Calculated properties

FeB-type BTi
functional: r²SCAN
isotropically averaged linear thermal expansion coefficient (TEC) at 300 K: 5.777 ppm/°C
average Grüneisen parameter at 300 K: 1.327
C_p(300 K): 36.08 J/(mol K)
S at 298.15 K: 27.48 J/(mol K)
experiment: linear thermal expansion coefficient = 8.6 10⁻⁶/K, standard entropy = 24.24 J/(mol K) (298 K)

GeMgO3 ilmenite
functional: PBEsol
isotropically averaged linear thermal expansion coefficient (TEC) at 300 K: 7.494 ppm/°C
average Grüneisen parameter at 300 K: 1.300
C_p(300 K): 90.30 J/(mol K)
S at 298.15 K: 71.20 J/(mol K)
experiment: linear thermal expansion coefficient = 7.77 10⁻⁶/K (333 K, X-ray powder diffraction); GeMgO3 (phase not stated): standard entropy = 70.5 J/(mol K) (298 K)